A15 V3Si: theory against experiment

Heat capacity at 300 K
- calculated, PBEsol: 92.96 J/(K mol V3Si)
- calculated, PET-OMAD-S (machine-learned potential): 89.68 J/(K mol V3Si)
- experiment: 91.4 J/(mol K) (heat capacity, 298.15 K)
- experiment: 91.38 J/(mol K) (heat capacity, polycrystal, 298.15 K, about 99% pure, 1% V5Si3)

Debye temperature
- calculated, PET-OMat-S (machine-learned potential): 495.6 K
- calculated, PBEsol: 352.1 K
- calculated, r2SCAN: 335.2 K
- calculated, PET-OMAD-S (machine-learned potential): 542.5 K
- calculated, SevenNet-l3i5 (machine-learned potential): 433.9 K
- experiment: 330 K
- experiment: 500 K (A15, calorimetric, approximate, from lattice term of Cv, heat capacity)

Entropy at 300 K
- calculated, PBEsol: 97.16 J/(K mol V3Si)
- calculated, PET-OMAD-S (machine-learned potential): 93.88 J/(K mol V3Si)
- experiment: 101.46 J/(mol K) (standard entropy, 298 K)
- experiment: 97.9 J/(mol K) (standard entropy, cubic, 298 K)

Band gap
- calculated, PBE: 0.00 eV
- calculated, optB88-vdW: 0.00 eV
- calculated, PBEsol+DMFT: 0.00 eV
- calculated, PBE+SOC: 0.00 eV
- calculated, r²SCAN+SOC: 0.00 eV
- calculated, PBEsol: 0.00 eV
- calculated, LDA: 0.00 eV
- calculated, r²SCAN+D3(BJ)-ATM: 0.00 eV
- calculated, r2SCAN: 0.00 eV
- calculated, MS-B86bl: 0.00 eV
- calculated, SCAN+rVV10: 0.00 eV
- calculated, TM: 0.00 eV
- calculated, PW91: 0.00 eV
- calculated, SCAN: 0.00 eV
- experiment: 0 eV (a metal, no gap)

Formation energy
- calculated, r2SCAN: -0.509 eV/atom
- calculated, PBEsol: -0.515 eV/atom
- calculated, r²SCAN-L: -0.439 eV/atom
- calculated, BEEF-vdW: -0.459 eV/atom
- calculated, PET-OMAD-S (machine-learned potential): -0.52 eV/atom
- calculated, vdW-DF2: -0.273 eV/atom
- calculated, AM05: -0.54 eV/atom
- calculated, optB88-vdW: -0.406 eV/atom
- calculated, PBE: -0.465 eV/atom
- calculated, revPBE: -0.454 eV/atom
- calculated, MACE-MPA-0 (a learned potential that was trained on PBE), at its own relaxed structure and not DFT's: -0.461 eV/atom
- calculated, SCAN: -0.482 eV/atom
- calculated, PET-OMat-S (machine-learned potential): -0.467 eV/atom
- calculated, HSE06: -0.558 eV/atom
- experiment: -185.6 kJ/mol, or -0.4809 eV/atom (formation enthalpy, powder, calorimetry)
- experiment: -186 kJ/mol, or -0.481 eV per atom (formation enthalpy)
- experiment: -154.9 kJ/mol, or -0.4014 eV/atom (formation enthalpy, cubic)
- experiment: -36 kcal/mol, or -0.39 eV/atom (formation enthalpy, 298 K)

Bulk modulus
- calculated, r²SCAN+D4: 210 GPa
- calculated, LDA: 224 GPa
- calculated, PBE: 196 GPa
- calculated, revPBE+D3: 222 GPa
- calculated, rev-vdW-DF2: 202 GPa
- calculated, r²SCAN+D3: 214 GPa
- calculated, B3LYP: 189 GPa
- calculated, HSE06: 212 GPa
- calculated, r²SCANh: 213 GPa
- calculated, optB86b-vdW: 204 GPa
- calculated, PET-OMAD-S (machine-learned potential): 188.5 GPa
- calculated, optB88-vdW: 197 GPa
- calculated, r2SCAN: 206 GPa
- calculated, PBEsol: 208.6 GPa
- experiment: 176 GPa (300 K)
- experiment: 171 GPa (300 K)
- experiment: 176.37 GPa (298 K, adiabatic)
- experiment: 177 GPa